* Ni4TiGeO8 (No. 160): HSE06 hybrid DFT atomic volume 10.3 Å³/atom
* Ir2Co8CuNi (No. 5): PET-OMat-S (machine-learned potential) atomic volume 11.7 Å³/atom
* SnP (Cm): rVV10 atomic volume 27.6 Å³/atom
* Ba2AgAu3Zn4 (No. 115): r2SCAN meta-GGA atomic volume 22.7 Å³/atom
* Hf3Ta4N7 (No. 12): vdW-DF-C09 atomic volume 11.0 Å³/atom
* ordered Si0.5Sn0.5 (No. 69), (010)-plane biaxial strain: +0.8%: TM atomic volume 28.1 Å³/atom
* MgPt2In (I4/mmm): HSE06 hybrid DFT atomic volume 16.5 Å³/atom
* K2WO2F4 (C2/m): GGA-PBEsol atomic volume 15.3 Å³/atom
* MgLiVO4 (No. 63), at p = 2.5 GPa: r2SCAN meta-GGA atomic volume 10.5 Å³/atom [lab value: MgLiVO4 (Cmcm) at ambient pressure: volume = 10.80 Å³/atom (293 K, diffraction)]
* Fe7Pd2 (No. 164): DFT-LDA atomic volume 11.8 Å³/atom
* Ag2SO3 (P21/c): SevenNet-0 (machine-learned potential) atomic volume 15.6 Å³/atom [lab value: volume = 14.69 Å³/atom (diffraction)]
* Cu3ZnAl2 (No. 123): r2SCAN meta-GGA atomic volume 12.7 Å³/atom
* MnIr3 (No. 166): r2SCAN meta-GGA atomic volume 14.0 Å³/atom
* Ag2Au7Zn2 (No. 2): r2SCAN meta-GGA atomic volume 17.3 Å³/atom
* CaRu2B2 (No. 139): GGA-PBEsol atomic volume 15.2 Å³/atom
* SrYF5 (No. 15): r2SCAN+rVV10 atomic volume 13.4 Å³/atom
* GaAl3As3Sb (Amm2): r2SCAN meta-GGA atomic volume 24.5 Å³/atom
* CsMg2Ca2As3 (No. 47): r2SCAN meta-GGA atomic volume 31.8 Å³/atom
* La47NbAl16 (I4/mmm), no spin: r2SCAN meta-GGA atomic volume 30.6 Å³/atom
* K3ZnH5 (I4/mcm): r2SCAN meta-GGA atomic volume 17.2 Å³/atom [lab value: volume = 17.83 Å³/atom (diffraction)]
* Sc4Mg3Bi (No. 12): r2SCAN meta-GGA atomic volume 23.4 Å³/atom
* Y3Mg3PdCu2 (P-62m): r2SCAN meta-GGA atomic volume 21.5 Å³/atom
* CsRb2KCl4 (No. 10): r2SCAN+rVV10 atomic volume 35.6 Å³/atom
* Ca2TaO3 (Immm), at 4 GPa: GGA-PBEsol atomic volume 11.7 Å³/atom